DFT results

Compound	Space group	System	Theory	Average volume per atom [A^3/atom]	measured
Zr2NiPdAg2In2	No. 115	-	DFT-r2SCAN	17.9	-
Au2InBi	No. 123	ε_[100] = -0.75%, uniaxial	DFT-r2SCAN	24.4	-
Pd3Cd	No. 221	-	DFT-PBEsol	15.5	-
Rb3Cu2MgCl9	No. 164	-	DFT-r2SCAN	23.8	-
Zr8ZnC4	I4/m	-	DFT-r2SCAN	17.2	-
FePd12Pt3	P4/mmm	-	DFT-r2SCAN	14.9	-
AlRuO3	No. 13	-	DFT-r2SCAN	9.5	-
RbLaSTe	No. 160	-	DFT-PBEsol	34.2	-
C15 YIr2	No. 227	-	DFT-r2SCAN	17.9	volume 17.75 Å³/atom (diffraction)
Y5SiTe5	No. 12	-	r2SCAN+rVV10	30.6	-
LiIn2VCl6	No. 166	-	r2SCAN+U	24.0	-
Cr2Pd9Au	No. 123	-	DFT-r2SCAN	15.0	-
Y2InGa2As5	No. 107	-	DFT-PBEsol	21.8	-
C10H6Cl2N2S2	P-1	at 1 GPa	r2SCAN+D3(BJ)-ATM	11.7	C10H6Cl2N2S2 (P-1) at ambient pressure: volume 12.72 Å³/atom (153 K, diffraction)
Mg3ZrRh4	No. 166	-	DFT-r2SCAN	15.5	-
CaAuIn4	No. 63	-	DFT-r2SCAN	24.6	-